DFT results

According to r2SCAN, Al4In3P4Sb3 (R3m, #160) has a lowest optical-branch frequency at the BZ center (negative for an imaginary mode) of 25.07 cm^-1. According to HISS, BeZn4S5 (I-4m2) (+2.4% biaxial strain in the (001) plane) has a lowest optical-branch frequency at the BZ center (negative for an imaginary mode) of 77.10 cm^-1. At the PET-OMat-S (machine-learned potential) level, Al3Ga2RuSc3 (P-62m, #189) shows a lowest optical-branch frequency at the BZ center (negative for an imaginary mode) of 136.8 cm^-1. According to HSE06, TiHf3C4 (Cmmm, #65) has a lowest optical-branch frequency at the BZ center (negative for an imaginary mode) of 131.6 cm^-1. At the PET-MAD-S 1.6 (machine-learned potential) level, CdPt4Ba (F-43m, #216) ((001) in-plane biaxial strain of +2%) shows a lowest optical-branch frequency at the BZ center (negative for an imaginary mode) of 61.72 cm^-1. According to PBEsol, BaCs2ClI3 (Immm, #71) has a lowest optical-branch frequency at the BZ center (negative for an imaginary mode) of -47.56 cm^-1. At the r2SCAN level, Pt3Ti2 (C2/m, #12) shows a lowest optical-branch frequency at the BZ center (negative for an imaginary mode) of 93.93 cm^-1. At the PBEsol level, ε-tricobalt nitride (-0.75% strain applied along the [0001] axis) shows a lowest optical-branch frequency at the BZ center (negative for an imaginary mode) of 151.4 cm^-1. According to r2SCAN, 27R-carborundum (+1.6% equibiaxial strain in (0001), other strain components zero) has a lowest optical-branch frequency at the BZ center (negative for an imaginary mode) of 103.0 cm^-1, a ⟨ε_∞⟩ of 6.698, a polarization-averaged long-wavelength refractive index of 2.588 and a Δn (n_e − n_o) of 0.022. In experiments on unstrained SiC (3C, F-43m), the electronic permittivity is 6.52 (300 K). In experiments on unstrained SiC (6-layer polytype, P63mc), the size of the birefringence is 0.043 (at 589 nm, Thibault's sodium-light value). In experiments on unstrained SiC (wurtzite, P63mc), the refractive index is 2.648 (at 589.5 nm). According to rVV10, BSeCl (Amm2, #38) (+2% uniaxial deformation along [010], cell otherwise fixed) has a lowest optical-branch frequency at the BZ center (negative for an imaginary mode) of 62.68 cm^-1. According to PBEsol, caesium iodate (R3m, #160) has a lowest optical-branch frequency at the BZ center (negative for an imaginary mode) of 78.54 cm^-1. At the MACE-MPA-0 (machine-learned potential) level, Cu2LaSi (R-3m, #166) (cell parameters taken from LaNi2Si) shows a lowest optical-branch frequency at the BZ center (negative for an imaginary mode) of 72.95 cm^-1. According to MACE-MPA-0 (machine-learned potential), SrRh4P3 (P4/mmm) has a lowest optical-branch frequency at the BZ center (negative for an imaginary mode) of 58.23 cm^-1. At the PET-OMAD-S (machine-learned potential) level, Bi3GaIn2 (Cm, #8) shows a lowest optical-branch frequency at the BZ center (negative for an imaginary mode) of 13.57 cm^-1. At the HSE06 level, CrB-type tantalum monoboride shows a lowest optical-branch frequency at the BZ center (negative for an imaginary mode) of 165.2 cm^-1. According to HSE06, platinous sulfide (P4_2/m, #84) ((001) in-plane biaxial strain of -0.75%) has a lowest optical-branch frequency at the BZ center (negative for an imaginary mode) of 86.00 cm^-1. According to PBEsol, LaSr2NaSe4 (P2/m, #10) has a lowest optical-branch frequency at the BZ center (negative for an imaginary mode) of 60.99 cm^-1, a ⟨ε_∞⟩ of 5.878 and a polarization-averaged long-wavelength refractive index of 2.424. At the PBEsol level, RhAsTe (Pca2_1, #29) shows a lowest optical-branch frequency at the BZ center (negative for an imaginary mode) of 102.4 cm^-1. According to HSE06, Hg2PoTe (P4/mmm) (+3% uniaxial strain along [110], other dimensions held) has a lowest optical-branch frequency at the BZ center (negative for an imaginary mode) of 10.29 cm^-1. According to r2SCAN, K3Au3H4F2 (Cm) has a lowest optical-branch frequency at the BZ center (negative for an imaginary mode) of 13.61 cm^-1, a ⟨ε_∞⟩ of 3.051 and a polarization-averaged long-wavelength refractive index of 1.747. According to r2SCAN+D3(BJ), Au2Br3Cl (Pm, #6) (under 2 GPa) has a lowest optical-branch frequency at the BZ center (negative for an imaginary mode) of 24.96 cm^-1. At the PBEsol level, CsRbLiRhBr6 (P3m1) (-1.5% biaxial strain in the (11-20) plane) shows a lowest optical-branch frequency at the BZ center (negative for an imaginary mode) of 35.57 cm^-1, a ⟨ε_∞⟩ of 3.924 and a polarization-averaged long-wavelength refractive index of 1.981. According to PBEsol, Ba2H2O2ClBr (P3m1, #156) (cell parameters taken from Sr2H2O2ClBr) has a lowest optical-branch frequency at the BZ center (negative for an imaginary mode) of 37.14 cm^-1. At the PBEsol level, AlSb (F-43m) (+1.5% biaxial strain in the (110) plane, other dimensions held) shows a lowest optical-branch frequency at the BZ center (negative for an imaginary mode) of 299.5 cm^-1.